formula; symmetry; system; theory; calculated bandgap energy [eV]; measured
orthorhombic Sn3GeO8; Immm; -; DFT-HSE06; 3.0; -
cubic V3Se; Pm-3n; -; DFT-PBEsol; 0.0; -
hexagonal CaAuSb; P63mc; -; DFT-HSE06; 0.0; -
monoclinic GaAl7P2As6; Pm; (100)-plane biaxial strain: +2%, cell clamped out of plane; GLLB-SC; 2.2; -
CuGeF6; I4/mmm; -; DFT-r2SCAN; 0.7; -
InTeS; Cmcm; -; r²SCAN+rVV10; 0.0; -
triclinic C10H6Cl2N2S2; P-1; 2 GPa; HSE06+D3; 3.2; -
cubic Ti3NbN; Pm-3m; -; DFT-HSE06; 0.0; -
hexagonal YbZnSn; P63mc; -; DFT-HSE06; 0.0; band gap 0 eV (metallic, no gap)
trigonal LaAgCdSb2; P3m1; +1.5% shear deformation between [11-20] and [1-100]; DD-r²SCANH; 0.7; -
Al4SnC2Se; P-6m2; on the lattice of Sc4SnC2Se; MN15-L; 0.0; -
Nb2AlC MAX phase; P63/mmc; -; DFT-r2SCAN; 0.0; band gap 0 eV (a metal, no gap)
trigonal NbWSe2Te2; P3m1; (0001) biaxial strain, ε = +1%; r²SCAN+rVV10; 0.0; -
triclinic C12H10N6; P-1; -; DFT-HSE06; 2.8; -
tetragonal Cs3CuBr5; I422; -; r²SCAN+U+rVV10; 0.6; -
LaCr2CmO6; Pmc21; -; r²SCAN+U; 2.9; -
monoclinic C4H13Cl2N5O2; C2/c; -; DFT-HSE06; 4.8; -
CuSbSe2; Pm; -; DFT-HSE06; 0.0; CuSbSe2 (Pnma): optical gap 1.05 eV
tetragonal Sr2CuMn3P4; P-4m2; -; DFT-HSE06; 0.0; -
α-Sn; -; (001) biaxial strain, ε = +4.5%; r²SCAN+D3(BJ); 0.0; unstrained Sn (α, Fd-3m): band gap 0.0 eV (0 K)
trigonal Mg2Pd3Sb; P-3m1; -; DFT-r2SCAN; 0.0; -
monoclinic BaSiBO4F; Cc; -; DFT-HSE06; 7.6; -
tetragonal Sr2Au3Zn4Al; P-4m2; -; DFT-r2SCAN; 0.0; -
Na2SrGeCl6; R3; -; DFT-PBEsol; 4.0; -
rhombohedral CO2; R-3c; -; r²SCAN+rVV10; 7.3; -
orthorhombic SnGeO4; Cmmm; (100)-plane biaxial strain: +2.4%, cell clamped out of plane; DFT-PBEsol; 0.4; -
trigonal AgCdScCl6; P-31c; -; r²SCAN+rVV10; 3.1; -
tetragonal Ti2TaNbMo12; I4/mmm; -; DFT-PBEsol; 0.0; -
ScCo3B2; P6/mmm; -; WC; 0.0; -
NaTaSe2; P-6m2; -; GW (G₀W₀@HSE06); 0.9; -
chalcopyrite AgInTe2; -; -; DFT-HSE06; 1.0; band gap 0.96 eV
Bi12Ti0.333Sn0.667O20; I23; chemically disordered alloy; DFT-HSE06; 3.5; -